First-principles data

formula, space group, experiment, theory, result
UIr2Be2, I4/mmm, -, r2SCAN, largest atomic magnetic moment 2.06 Bohr magnetons; spontaneous magnetization 0.36 T; unsigned degree of spin polarisation at EF 72 %; ferromagnetic stabilization energy relative to the lowest competing magnetic order 48 meV per magnetic atom
cobalt distannide, I4/mcm, -, r2SCAN, largest atomic magnetic moment 0.59 Bohr magnetons; spontaneous magnetization 0.00 T; unsigned degree of spin polarisation at EF 0.0 %; ferromagnetic stabilization energy relative to the lowest competing magnetic order -18 meV per magnetic atom
AgSO4, I-4, -, r²SCAN+rVV10, largest atomic magnetic moment 0.46 Bohr magnetons; spontaneous magnetization 0.00 T; ferromagnetic stabilization energy relative to the lowest competing magnetic order -8 meV per magnetic atom
NiO(OH), Cm, -, r²SCAN+U, largest atomic magnetic moment 1.01 Bohr magnetons; spontaneous magnetization 0.35 T
Ag2NiCl6, C2/m, -, r2SCAN, largest atomic magnetic moment 1.38 Bohr magnetons; spontaneous magnetization 0.02 T; ferromagnetic stabilization energy relative to the lowest competing magnetic order 15 meV per magnetic atom
FeNi4P, C2/m, -, r2SCAN, largest atomic magnetic moment 3.01 Bohr magnetons; spontaneous magnetization 0.84 T; unsigned degree of spin polarisation at EF 34 %; ferromagnetic stabilization energy relative to the lowest competing magnetic order 55 meV per magnetic atom
lanthanum nickel manganite, P21/c, "saturation moment per atom = 0.45 μB (cation-ordered double perovskite, powder, 5 K, magnetometry); La2NiMnO6 (double perovskite): ordered moment = 3 μB (ceramic, for Mn, neutron diffraction)", r2SCAN, largest atomic magnetic moment 2.63 Bohr magnetons; spontaneous magnetization 0.50 T; ferromagnetic stabilization energy relative to the lowest competing magnetic order 28 meV per magnetic atom
Fe3Rh, P4/mmm, Fe0.75Rh0.25 (alloy): saturation moment per atom = 2.39 μB (0 K), r2SCAN, largest atomic magnetic moment 3.13 Bohr magnetons; spontaneous magnetization 2.22 T; unsigned degree of spin polarisation at EF 35 %